First-principles data

| compound | symmetry | case | theory | average volume per atom [Å³ per atom] | experimental value |
|---|---|---|---|---|---|
| InP | - | +2.4% axial strain in the [110] direction | OFR2 | 25.7 | unstrained InP (F-43m): volume = 25.41 Å³/atom (diffraction) |
| W2Ca3N6 | I4/mmm, #139 | - | r²SCAN | 13.5 | - |
| MoWS4 | Pmma, #51 | - | r2SCAN+D4 | 18.2 | - |
| GaHgSeI | P3m1, #156 | - | PBEsol+D4 | 27.9 | - |
| ZnSiSbAs | C2, #5 | m/n superlattice, m = 3, n = 3 | PET-OMat-S (machine-learned potential) | 25.2 | - |
| Mo2W3Nb4 | P-3m1, #164 | - | r²SCAN | 16.6 | - |
| NbO2 | I41/amd | - | MACE-MPA-0 (machine-learned potential) | 12.8 | NbO2 (I41/a): volume = 11.59 Å³/atom (diffraction) |
| Ga2CdO4 | Imma, #74 | - | r2SCAN+D4 | 11.3 | - |
| Ga2PbS4 | Fddd, #70 | - | r²SCAN | 23.4 | - |
| V7Mn8Si | Pm-3m | - | r²SCAN | 13.2 | - |
| CuTiSiAs | P4/nmm, #129 | - | r²SCAN | 14.6 | - |
| Au3LaGe2 | C2/m, #12 | - | r²SCAN | 20.8 | - |
| AlAg2O4 | I41/a, #88 | - | GGA-PBEsol | 10.9 | - |
| Au3Cu | P4/mmm, #123 | - | r²SCAN | 16.1 | Au3Cu (Pm-3m): volume = 15.76 Å³/atom (diffraction) |
| Pb2CdBeTe4 | P3m1 | - | r2SCAN+rVV10 | 35.8 | - |
| LiH4IO6·H2O | P-1, #2 | - | r2SCAN+rVV10 | 8.8 | - |